DFT results

[r²SCAN+rVV10] C21H17AsO [P21]: average volume per atom = 9.9 Å³ per atom
[r²SCAN+rVV10] Pt2Se [P212121], no spin: density = 14.01 g/cc, E_coh per atom = 5.04 eV/atom, N(EF) = 0.354 per eV per atom
[DFT-r2SCAN] modified-fluorite RuO2: DOS near EF (about ±0.4 eV) = 0.517 states/eV per atom, G_Hill = 164.1 GPa, VRH Young's modulus = 418.6 GPa, elastic stiffness c11 = 506.3 GPa, elastic stiffness c12 = 213.0 GPa, elastic stiffness c44 = 176.9 GPa; vs lab value: C44 144 GPa (Brillouin scattering)
[r²SCAN+U] rhombohedral Mg2TaVO6 [R3]: average phonon frequency of the Mg atoms = 323 cm^-1, average phonon frequency of the Ta atoms = 174 cm^-1, average phonon frequency of the V atoms = 290 cm^-1, average phonon frequency of the O atoms = 444 cm^-1
[r²SCAN + spin-orbit coupling] orthorhombic V5Fe6Ni [Immm]: magnetocrystalline anisotropy energy per unit volume = 0.18 MJ/m³, anisotropy energy E_ani = 0.014 meV per magnetic atom, anisotropy field = 0.88 T, magnetic hardness parameter √(K/(μ₀M_s²)) = 0.91, theoretical (BH)_max = 55 kJ/m³, spin magnetisation = 0.53 T
[DFT-r2SCAN] orthorhombic Sc2Zn3Ge [Pmm2]: Ge-site Vzz = 7.04 ×10²¹ V/m², Ge quadrupolar asymmetry parameter ηQ = 0.28, unsigned quadrupole coupling constant (QCC) of Ge = 33.4 MHz, highest Ge NQR frequency = 5.53 MHz
[DFT-r2SCAN] tetragonal SrBe2N2 [I4/mcm]: square root of the c-axis mean-square displacement (MSD) of Sr at 298 K = 0.078 Å, rms displacement of Sr perpendicular to c at 298 K = 0.076 Å, square root of the c-axis mean-square displacement (MSD) of Be at 298 K = 0.089 Å, rms displacement of Be perpendicular to c at 298 K = 0.066 Å, square root of the c-axis mean-square displacement (MSD) of N at 298 K = 0.109 Å, rms displacement of N perpendicular to c at 298 K = 0.062 Å
[HSE06 + spin-orbit coupling] triclinic Ge3(PO4)F3 [P1], n-type carriers: Seebeck coefficient at 300 K and a carrier concentration of 1e+18 cm⁻³ = -599 μV/K, Seebeck coefficient at 300 K and a carrier concentration of 1e+19 cm⁻³ = -402 μV/K, Seebeck coefficient at 300 K and a carrier concentration of 1e+20 cm⁻³ = -218 μV/K, Seebeck coefficient at 300 K and a carrier concentration of 1e+21 cm⁻³ = -94 μV/K